Computed values

Within r²SCAN, IrFeLaGe2 in I-4m2 is found to have a plasma frequency of 1.79 eV, a rms Fermi velocity of 2.34 ×10⁵ m/s, a resistivity times mean free path of 38.3 ×10⁻¹⁶ Ω m², a lowest plasma frequency of 1.63 eV, a highest plasma frequency of 2.06 eV and a resistivity times mean free path along best axis of 28.6 ×10⁻¹⁶ Ω m².
Within r2SCAN+rVV10 with HSE06 band edges, Cmc21 Si2N2O(100) on R-3m RbLuSe2(10-14) is found to have a valence offset (film less substrate) of -3.38 eV and a conduction offset (film less substrate) of 0.619 eV.
GeRuS in Pmn21 was studied in r²SCAN, where its refractive indices for light polarised (along a) equals 4.023, its refractive indices for light polarised (along b) equals 4.273 and its refractive indices for light polarised (along c) equals 4.524.
Within PET-OMAD-S (machine-learned potential), MoNb2Ta2P5 in P-6m2 (ordering with P-6m2 symmetry, 7% of pairs unlike) is found to have a formation energy of -0.99 eV/atom.
Within r2SCAN+rVV10 with HSE06 band edges, the tetragonal Ti5Si4(001)/tetragonal PdS(100) contact (remark: this method failed a lab check: a barrier's change between two metals on one substrate) is found to have an electron barrier of -0.212 eV and a hole barrier of 1.09 eV.
amorphous Sn0.8Zr0.2O2 on 4H-SiC was studied in r2SCAN with hybrid band edges (remark: a learned potential made the glass), where its hole barrier equals 2.026 eV.
Within r²SCAN, Cr3MnAl2 in P4mm is found to have an electrons per atom (filled shells, Cr 3d) of 5.1, a band centre from the Fermi level (filled shells, Cr 3d) of -2.67 eV, an electrons per atom (filled shells, Mn 3d) of 5.7, a band centre from the Fermi level (filled shells, Mn 3d) of -3.36 eV, an electrons per atom (filled shells, Al 3p) of 2.5 and a band centre from the Fermi level (filled shells, Al 3p) of -3.87 eV.
Ni2CuAgC8N8 in Amm2 was studied in LDA (remark: doubtful: it includes the strain energy of another functional's geometry), where its formation energy equals 0.51 eV/atom.
HgBa2S5 in Pnma was studied in r2SCAN+rVV10, where its bulk modulus equals 37 GPa.
Within r²SCAN, Ga6Ir4Y in P-6m2 is found to have a plasma frequency of 4.26 eV, a rms Fermi velocity of 5.18 ×10⁵ m/s, a resistivity times mean free path of 15.5 ×10⁻¹⁶ Ω m², a lowest plasma frequency of 3.07 eV, a highest plasma frequency of 5.96 eV and a resistivity times mean free path along best axis of 8.62 ×10⁻¹⁶ Ω m².
R3m InSe(0001) on Amm2 BaTiO3(100) was studied in r2SCAN+rVV10 with HSE06 band edges, where its valence offset (film less substrate) equals 1.76 eV and its conduction offset (film less substrate) equals -0.63 eV.
Within r²SCAN, GaCrV3Se8 in R3m is found to have a vibrational free energy (50 K) of 32 meV/atom, a vibrational free energy (100 K) of 29 meV/atom, a vibrational free energy (200 K) of 11 meV/atom, a vibrational free energy (298 K) of -18 meV/atom, a vibrational free energy (600 K) of -149 meV/atom and a vibrational free energy (1000 K) of -382 meV/atom.
The gallium-sulfur pair (GaZn–SO) in wurtzite ZnO was studied in HSE06, where its binding energy (positive if they attract) (Ga_Zn(+1) + S_O(0) → Ga_Zn–S_O(+1)) equals -0.18 eV.
Within r²SCAN, Mg2Co5ZnB2 in P4/mbm is found to have a quadrupole coupling size (Zn) of 2.63 MHz, a highest NQR line (Zn) of 0.780 MHz, a field gradient Vzz (B) of 0.42 ×10²¹ V/m², a field gradient's asymmetry (B) of 0.54, a quadrupole coupling size (B) of 0.413 MHz and a highest NQR line (B) of 0.217 MHz.
Within r2SCAN+rVV10, USrRb2Se4 in P2/m is found to have an electron density of states mass of 2.5 m_e, an effective density of conduction states at 300 K of 1e+20 per cm³, a distance to the next conduction band of its spin of 0.20 eV, a distance to the conduction bottom of the other spin of 0.97 eV, a hole mass of 2.2 m_e and a hole density of states mass of 2.3 m_e.
Within r²SCAN, Ni2AgSn in Ama2 is found to have a longest distance from Sn to its first shell of neighbours of 2.880 Å.
Al7Cu5Ca in Imm2 was studied in r²SCAN, where its states at the Fermi level equals 0.24 per eV per atom.
NbHf3C2N2 in P-6m2 was studied in vdW-DF-cx, where its density of states within about 0.2 eV of the Fermi level equals 0.238 states/eV per atom.
A (101) slab of Rh2BaGeP in I4mm (outermost layer half a plane of Ba, subsurface Rh) was studied in r²SCAN, where its mean surface energy equals 1.16 J/m² and its mean tensile surface stress averaged over directions equals 0.5 N/m.
CuCo in P-3m1 (double counting: fixed, bands: r2scan, kelvin: 600) was studied in r2SCAN+DMFT at 600 K with a fixed double counting, where its magnetic ions' share of the states at the poorer edge of the gap by DMFT, taken as 0 if there is no gap or a wide band sets it equals 0.00 %.
Within r²SCAN, Ni3Co3Ti2 in Pmmm is found to have a log moment slope with log volume of 1.62 and a hydrostatic bulk modulus of 198 GPa.
In experiments on Te (P3121), the volume is 33.94 Å³/atom (diffraction). Te in R-3 was studied in r²SCAN, where its volume equals 36.8 Å³/atom.
ZrCuCsS3 in Cmcm (bands: hse06, direction: fastest, kelvin: 300, field: 100, length: 50, screening: 0.08) was studied in ensemble Monte Carlo (on r2SCAN's valleys corrected by HSE06, with an input set by hand) (remark: with an input chosen by hand, with couplings borrowed from higher states, still rising where the simulation ends), where its maximum drift velocity of electrons equals 0.86 10⁷ cm/s.
Ag2BaSiSe2S2 in C2 was studied in r2SCAN+SOC, where its valence spin splitting equals 0.00 meV, its valence spin splitting coefficient α equals 0.09 eV Å and its conduction spin splitting equals 0.00 meV.